First-principles data

UTeBr3 (space group P2/c, monoclinic) by r2SCAN+rVV10 → formation energy -1.30 eV atom⁻¹
Nb9Sn4C6 (space group R-3m, rhombohedral) by DFT (PBEsol) → formation energy -0.51 eV atom⁻¹
alumotantite (AlTaO4) by r2SCAN meta-GGA → formation energy -3.21 eV atom⁻¹
(NH3OH)3PO4 (space group R3c) by r2SCAN+rVV10 → formation energy -0.86 eV atom⁻¹
Sc3Pt2Mg (space group P4/mmm, tetragonal) by vdW-DF-C09 → formation energy -0.88 eV atom⁻¹
tetragonal Ba2YTaO6 by HSE06 hybrid DFT → formation energy -3.29 eV atom⁻¹
Y2Au3InAl4 (space group P-4m2, tetragonal) by r2SCAN meta-GGA → formation energy -0.70 eV atom⁻¹
NbMoPt6Zn4 (space group I4/mmm) by HSE06 hybrid DFT → formation energy -0.68 eV atom⁻¹
ZrRuSi (space group Pnma) by r2SCAN meta-GGA → formation energy -0.99 eV atom⁻¹
orthorhombic LaFeO3 (space group Pnma) by r2SCAN+U → formation energy -2.85 eV atom⁻¹ [experimental value: formation enthalpy -1374 kJ/mol (298 K)]
CaCu3Pt4O12 (space group Im-3, cubic) by r2SCAN meta-GGA → formation energy -0.93 eV atom⁻¹
wurtzite ZnSe, B4-type starting model by HSE06 hybrid DFT (remark: doubtful: it includes the strain energy of another functional's geometry) → formation energy -0.86 eV atom⁻¹ [experimental value: ZnSe (F-43m): formation enthalpy -163 kJ/mol (298 K)]
Cs2KHTe (space group P4/mmm, tetragonal) by r2SCAN+rVV10 → formation energy -0.86 eV atom⁻¹
VMoB3 (space group Amm2), 1 + 1 superlattice by DFT (PBEsol) → formation energy -0.67 eV atom⁻¹
CsAcSSe (space group R3m, rhombohedral) by HSE06 hybrid DFT → formation energy -2.01 eV atom⁻¹
CuInAl (space group P4/nmm) by r2SCAN meta-GGA → formation energy -0.10 eV atom⁻¹